Simulation summary

We ran PET-MAD-S 1.6+D3(BJ) (machine-learned potential) on a sheet of bulk Janus 3R-MoSSe (4 layers) and found that its cleavage energy is 0.52 J/m².
When RbLiS [P4/nmm, #129] is calculated with r2SCAN, the theoretical band gap is 3.42 eV.
We ran HSE06 on Zn2GaSbO6 [R3, #146] and found that its theoretical band gap is 3.49 eV.
When CaSn2 [P-3m1, #164] is calculated with r2SCAN, the density is 5.05 g/cm³, the energy above competing phases is 61 meV/atom, the cohesive energy is 3.36 eV/atom and the states at Fermi level is 0.11 per eV per atom.
We ran r2SCAN on CaMn2N2 [I4/mmm, #139] and found that its magnetic moment is 0.00 μB per atom.
When TlGa(SO4)2 [P-3, #147] is calculated with r2SCAN, the density is 4.67 g/cm³, the energy above competing phases is -35 meV/atom and the cohesive energy is 4.38 eV/atom.
We ran r2SCAN on EuSO4 [Cmcm, #63] and found that its volume is 14.5 Å³ per atom.
We ran r2SCAN on ScCuAl [Cmcm, #63] and found that its bulk modulus is 106 GPa.
When BaAg2Se2 [I4/mmm, #139] is calculated with r2SCAN+rVV10, the density-of-states mass of the electrons is 0.17 mₑ, the electron mass in the lightest direction is 0.14 mₑ, the electron mass in the heaviest direction is 0.21 mₑ, the electrons' distance to the next band at their edge is 0.34 eV, the density-of-states mass of the holes is 2.69 mₑ and the hole mass in the lightest direction is 0.60 mₑ.
When TlBiFe2O5 [P4/mmm] is calculated with r2SCAN+rVV10, the magnetic moment is 0.00 μB per atom.
We ran r2SCAN on Be(OH)2 [P3_1, #144] and found that its magnetic moment is 0.00 μB per atom.
When a sheet of SnMgTiTe4 [R3m, #160] (1 layer) is calculated with rVV10, the cleavage energy is 0.47 J/m².
When MnNi [Pnma, #62] is calculated with r2SCAN, the magnetic moment is 0.00 μB per atom.
When K3Y(BO3)2 [Pnnm, #58] is calculated with r2SCAN, the density is 3.05 g/cm³, the energy above competing phases is -44 meV/atom and the cohesive energy is 5.71 eV/atom.
We ran r2SCAN+U on RbFeSi2O6 [P1] and found that its formation energy is -2.63 eV per atom.
We ran PBEsol on SrHf3S6 [C2/m, #12] (wavelength: 633, thickness: 10) and found that its least plasma energy over polarisations is 1.10 eV, its width of the clear window above the lowest plasmon is 0.67 eV, its reflectance at 633 nm is 17 %, its plasmonic quality −ε1/ε2 at 633 nm is 0.00, its lightness L* is 58 and its redness a* is -11.
When 10^20.36 cm⁻³ Zn-doped GaSb from growth at 700 °C and anion share 0.8 is calculated with HSE (33% exact exchange) defect energies in mass action, the log10 of the holes per cm³ is 20.35, the log10 of the solubility per cm³ is 20.58 and the supersaturation is -0.137 eV.
We ran r2SCAN+D4 on LaAsS [P2_1/m, #11] and found that its formation energy is -1.93 eV per atom.
When zinc-blende BN (at 20 GPa) is calculated with PBEsol (remark: without LO-TO splitting), the highest zone-center phonon is 1109 cm⁻¹. As measured, BN (zinc blende, F-43m) at ambient pressure has a highest zone-centre phonon of 1055 cm⁻¹ (UV Raman).
We ran r2SCAN+D3(BJ) on a sheet of BiSbSe2Te [R3m] (2 layers) and found that its cleavage energy is 0.33 J/m².
We ran r2SCAN on LiScB2C2 [P-6m2, #187] and found that its energy above competing phases is 64 meV/atom and its states at Fermi level is 0.18 per eV per atom.
When TiNbC2 [P4/mmm, #123] is calculated with PBEsol, the longitudinal speed of sound in a polycrystal is 9.405 km/s, the transverse speed of sound in a polycrystal is 5.684 km/s and the elastic Debye temperature is 854.4 K.
When 2H-CuInO2 (at 8 GPa) is calculated with PET-MAD-S 1.6+D3(BJ) (machine-learned potential), the volume is 12.8 Å³ per atom. Measurements on CuInO2 (R-3m) at ambient pressure find a volume of 13.60 Å³/atom (diffraction).
We ran PBE+D3(BJ) on 2H-SnS2 [P-3m1] (+2% biaxial strain in the (0001) plane) and found that its bulk modulus is 32 GPa. Measurements on unstrained SnS2 (P-3m1) find a bulk modulus of 27.9 GPa.